Calculated properties

We ran PBEsol+DMFT at 600 K, paramagnetic on Co2Al3F15 [P2] (double counting: following, kelvin: 600) and found that its paramagnetic DMFT band gap is 3.9 eV, its largest dynamically screened local magnetic moment along a single axis in the paramagnetic phase (DMFT) is 3.8 μB and its largest DMFT instantaneous on-site magnetic moment (z component) is 3.82 μB.
We ran DFT-PBEsol on spinel MgAl2Se4 and found that its m_e* is 0.36 mₑ.
We ran DFT (LDA) on NaAuTe [P63/mmc] and found that its E_f is -0.50 eV atom⁻¹.
As measured, Li2CdGeO4 (Pmn21) has a volume of 11.65 Å³/atom (diffraction). When wurtz-stannite Li2CdGeO4 is calculated with DFT-r2SCAN, the volume is 11.6 Å^3/atom.
We ran DFT-HSE06 on CsSnBr2F [Cm] and found that its E_f is -1.70 eV atom⁻¹.
We ran PBE activation and segregation energies in a Korhonen-type stress, solute and void model on Cu with 0.3% In, 80 nm grains and Σ5(310) boundaries and found that its log₁₀ of the lifetime τ in hours is 4.22.
We ran DFT-r2SCAN on NbMnB4 [Pbam] (remark: the magnetic order is undecided) and found that its net magnetization is 0.00 μB per atom.
When Nb (Im-3m) at ambient pressure is measured, the band gap is 0 eV (a metal, no gap). We ran DFT-r2SCAN on bcc columbium (at 5 GPa) and found that its calculated bandgap is 0.00 eV.
When skutterudite-type nickel triphosphide is calculated with DFT-r2SCAN, the transport spin polarization (negative if minority spins dominate) is 0.0 %, the smallest principal value of the plasma frequency tensor is 2.67 eV, the maximum plasma frequency over all directions is 2.67 eV, the resistivity–mean free path product is 21.5 10⁻¹⁶ Ω m², the ρλ along the best axis is 21.5 10⁻¹⁶ Ω m² and the ρ_0λ along the worst transport axis is 21.5 10⁻¹⁶ Ω m².
When NiSi2 on Si, type A, doped to 2.5 × 10²⁰ cm⁻³ is calculated with LDA, the electron SBH is 0.312 eV, the ideal work of separation is 2.73 J m-2, the depth of the Fermi level in the slab's own bands is 0.00 eV and the log10 of ρ_c for the p-type contact is -8.93 Ω cm².
When KTlO2 [R-3m] is calculated with QSGW with the vertex, the E_g (QSGW with vertex corrections) is 2.78 eV and the vertex-corrected QSGW direct band gap is 2.89 eV.
When Ni3MnO4 [Cmmm] is calculated with derived from harmonic phonons (r2SCAN+U, with PBEsol+U's Born charges), the harmonic C_V per unit volume at 298 K from r2SCAN with a Hubbard U correction is 3.55 MJ/(m³·K).